First-principles data

r2SCAN+rVV10 gives Sn₂InBiS₅ (Cmc2₁) a hole mass parallel to the c-axis of 0.70 mₑ, an a-axis hole effective mass of 0.80 mₑ and a b-axis hole mass m_h,b of 2.5 mₑ.
PBEsol predicts that Ti2TaPb (P4/mmm) has a K_0 of 131 GPa.
r2SCAN+rVV10 gives NbNiTe2 (Pmna) a bulk interlayer spacing of 7.32 Å and a shortest interatomic distance between layers of 3.91 Å.
r2SCAN+rVV10 predicts that Bi₄PtRhBa₂ (Amm2) has an imaginary part of the interband dielectric function at 3 eV of 9.5 and an imaginary part of the interband dielectric function at 5 eV of 8.3.
r²SCAN gives SbOF₃ (P2₁2₁2₁) a CBM effective mass of 0.55 mₑ.
r²SCAN gives Cu₆Sr₂Sb₅ (I4/mmm) a theoretical fundamental gap including spin–orbit effects of 0.00 eV.
r²SCAN predicts that InFeLa₃S₇ (P6₃) has a square root of the c-axis mean-square displacement (MSD) of La at 298 K of 0.108 Å, a root-mean-square displacement of lanthanum perpendicular to the c axis at 298 K of 0.097 Å, a square root of the c-axis mean-square displacement (MSD) of Fe at 298 K of 0.108 Å, a root-mean-square displacement of iron perpendicular to the c axis at 298 K of 0.118 Å, a square root of the c-axis mean-square displacement (MSD) of In at 298 K of 0.086 Å and a root-mean-square displacement of indium perpendicular to the c axis at 298 K of 0.113 Å.
When NbFeF6 (P-1) is measured, the volume is 14.43 Å³/atom (diffraction). r2SCAN+U gives NbFeF₆ (P1̄) a mean atomic volume of 14 A^3/atom.
WC gives wurtzite silicon carbide (started as wurtzite) a structural energy difference relative to the P63mc form of 4.53 meV atom⁻¹.
r2SCAN+rVV10 gives C₁₈H₁₀F₈N₂O₂ (C2/c) an energy above the hull (EAH) of 332 meV atom⁻¹, a cohesive energy E_c of 5.12 eV atom⁻¹ and a ρ of 1.78 g/cc.
r²SCAN predicts that PdCo₂ (Fd3̄m) has a ρ of 10 g/cc.
r²SCAN predicts that Ir₃Ca₄ (C2/c) has a DOS(E_F) (with SOC) of 0.47 per eV per atom and a cohesive energy per atom with spin-orbit coupling (SOC) of 4.34 eV atom⁻¹.
HSE06 predicts that Si(110) on an AlP(110) substrate (remark: this method missed its lab check) has an E_c(Si) - E_c(AlP) of -0.04 eV.
r²SCAN predicts that the (0 1 0) face of Bi₄Pb₃Pd₃ (Cmcm) has an E_surf of 0.5 J/m2.
HSE06 + SOC predicts that HgCu₂O₄ (I4₁/a) has a S_a (undoped, 900 K) of -758 uV/K and an intrinsic Seebeck coefficient along the c axis at 900 K of -154 uV/K.
r²SCAN predicts that the (0 0 1) face of CuZr (P4/nmm) has an E_surf of 1.7 J/m2.
r2SCAN+U predicts that W₃Cr₂O₁₂ (R3̄) has an ab-plane hole mass of 48 mₑ and a hole mass parallel to the c-axis of 40 mₑ.
r²SCAN gives the (1 1 0) face of BeCd₂O₃ (Cmc2₁) (terminated by CdBeO over O, from the bulk band edges) a surface electron affinity of 4.6 eV.
r²SCAN predicts that Mg₅Ba (F4̄3m) has an unscreened intraband plasma energy of 4.64 eV, a lowest plasmon frequency of 9.59 eV, a plasmonic quality factor −ε_1/ε_2 at 633 nm of 1.6, a solar absorptance at zero transmittance of 22 %, a luminous transmittance T_lum for a 10 nm thin film of 29 % and a ⟨ε_2^inter⟩ (800–2500 nm) of 49.
r2SCAN+rVV10 predicts that Cr(110) on NiGe(011) has a separation work of 3.30 J/m2, a work of adhesion (capped at twice the metal surface energy) of 3.30 J/m2, a contact angle θ of 87 degrees and a metal–substrate distance of 1.91 Å.
In the lab, ZnIn2Te4 (defect chalcopyrite, I-4) shows a density of 5.83 g/cm³. r2SCAN+D3(BJ) gives ZnIn2Te4 (R3m) a ρ of 5.848 g/cc, an average nearest-neighbor distance of 2.755 Å, a unit-cell edge length a of 4.335 Å, a c lattice constant of 42.15 Å and an average first-shell bond length around the Te site of 2.836 Å.
r²SCAN predicts that InRu₅Zr₂Si₂ (P4/mbm) has a worst-axis ρ_0λ of 62.9 ×10⁻¹⁶ Ω m².
r2SCAN+rVV10 predicts that C₁₃H₉NO₃ (P1̄) has a CBM effective mass of 24.00 mₑ.
r2SCAN+U predicts that SnInCo₂O₆ (R3) has a net spin moment of 0.3 μB per atom.
PBEsol predicts that Mn₂P (dimanganese phosphide) (I4/mcm) (+1.2% shear strain between [001] and [110]) has a lowest q = 0 optical phonon frequency ν_opt (minus sign if imaginary) of 194.2 1/cm.
r²SCAN gives Tm₅Si₃C (P6₃/mcm) a ⟨ε_2^inter⟩ (800–2500 nm) of 22.
r2SCAN with HSE06 band edges predicts that N on the O site in InO (indium monoxide) (I4/mmm) (remark: further charges may be stable) has a number of unpaired electrons in the 0 charge state of 1 and a number of unpaired electrons in the -1 charge state of 0.00.
r²SCAN predicts that ZrCaAs₂ (R3m) has a modulus of the zirconium nuclear quadrupole coupling e²Qq/h of 12.3 MHz and a highest pure quadrupole resonance frequency of zirconium of 3.70 MHz.
r2SCAN+rVV10 gives OsKP (P4/nmm) an EFG V_zz (K) of -1.03 ×10²¹ V/m², an EFG asymmetry (K) of 0.00, a modulus of the potassium nuclear quadrupole coupling e²Qq/h of 1.50 MHz, a highest pure quadrupole resonance frequency of potassium of 0.748 MHz, an EFG V_zz (P) of -2.63 ×10²¹ V/m² and an EFG asymmetry (P) of 0.00.
HSE06 + SOC predicts that holes in RbSn2(PO4)3 (R-3) (remark: The holes are so heavy that they may hop rather than move in bands, which the calculation assumes) has a thermopower S with 1e+18 carriers/cm³ at room temperature of 788 uV/K, a thermopower S with 1e+19 carriers/cm³ at room temperature of 589 uV/K, a thermopower S with 1e+20 carriers/cm³ at room temperature of 390 uV/K and a thermopower S with 1e+21 carriers/cm³ at room temperature of 188 uV/K.
r²SCAN gives InY₂C (R3̄m) a 4d orbital population per Y atom (occupied states) of 1.8, a 5s orbital population per In atom (occupied states) of 1.3, a mean energy of the filled indium 5s states measured from the Fermi level of -4.83 eV, a 5p orbital population per In atom (occupied states) of 2.1, a mean energy of the filled indium 5p states measured from the Fermi level of -1.41 eV and a 2p orbital population per C atom (occupied states) of 3.4.
r²SCAN predicts that ordered Zr₂Ni₄Al₀.₅Ga₀.₅Sb (C2/m) has a ρ of 8.047 g/cc, an average nearest-neighbor distance of 2.530 Å, a unit-cell edge length a of 17.86 Å, a b-axis length of 4.136 Å, a c lattice constant of 7.166 Å and a conventional-cell β of 113.7 degrees.